Computed values

At the HSE06, on the structure from r²SCAN, of the electrons alone, at long wavelengths level, Li3Ta4O12 (#1) shows a Δn of 0.094 and an index of refraction of 2.145.
At the r²SCAN, of the electrons alone, at long wavelengths level, SrSnO3 (P63/mmc) shows a Δn of 0.051 and an index of refraction of 1.939.
According to r²SCAN, of the electrons alone, at long wavelengths, Pb7Sb2F20 (#2) has a Δn of 0.042 and an index of refraction of 1.768.
At the HSE06, on the structure from r²SCAN+U, of the electrons alone, at long wavelengths level, MnUO4 (#74) shows a Δn of 0.280 and an index of refraction of 2.254.
According to r²SCAN, of the electrons alone, at long wavelengths, CTGS (Ca3Ga3TaSi2O14) has a Δn of 0.069 and an index of refraction of 1.811.
When Sr2SiO4 (P21/c) is measured, the refractive index is 1.756 (at 589 nm, greatest principal value, immersion). At the r²SCAN0, of the electrons alone, at long wavelengths level, Sr2SiO4 (#36) shows a Δn of 0.053 and an index of refraction of 1.828.
In experiments on TlInS2 (C2/c), the refractive index is 2.58 (at 1100 nm, in the basal plane, 300 K, reflection and transmission). At the r²SCAN, of the electrons alone, at long wavelengths level, TlInS2 (#166) shows a Δn of 0.378 and an index of refraction of 2.959.
According to r²SCANh, of the electrons alone, at long wavelengths, CdZn3S4 (Pmn21) has a Δn of 0.023 and an index of refraction of 2.272.